DFT results

## intermetallic Y2Ir3CuGa4 (P-4m2)
r²SCAN results
density of states at the Fermi level with spin-orbit coupling: 0.53 per eV per atom

## intermetallic CaAuIn2 (Cmcm)
PBEsol + SOC results
intrinsic resistivity at 300 K: 17 uOhm cm
lab value: resistivity = 25 μΩ cm (295 K)